Formula & Space group & System & expt. & Method & Remark & Atomic volume [Å³ per atom] \\
\hline
Sc5CoAu4 & P4/mmm & - & - & r2SCAN & - & 18.7 \\
Ba$_{2}$CrNpS$_{6}$ & C2/m, #12 & - & - & r2SCAN & - & 24.2 \\
K$_{2}$Cu$_{2}$SeTe & P$\bar{6}$m2, #187 & - & - & PET-MAD-S 1.6 (machine-learned potential) & - & 26.5 \\
Hf$_{2}$O(PO$_{4}$)$_{2}$ (hafnium oxide phosphate) & Cmce, #64 & - & - & r2SCAN & - & 13.0 \\
Na$_{2}$Al$_{2}$As$_{3}$ & P2$_{1}$/c, #14 & +1.2% biaxial strain in the (010) plane & unstrained Na2Al2As3 (P21/c): volume 22.70 Å³/atom (diffraction) & r2SCAN & - & 23.2 \\
Na2TlPTe4 & I-42m & - & - & PBEsol & doubtful: it relaxed to a cell whose proportions differ from the given one's by over 8% & 32.8 \\
C$_{6}$H$_{3}$I$_{2}$NSe$_{3}$ & P$\bar{1}$, #2 & - & - & HSE06+D3 & - & 19.4 \\
C17H12BrCl4NO2 & P21 & - & - & r²SCAN+rVV10 & - & 12.0 \\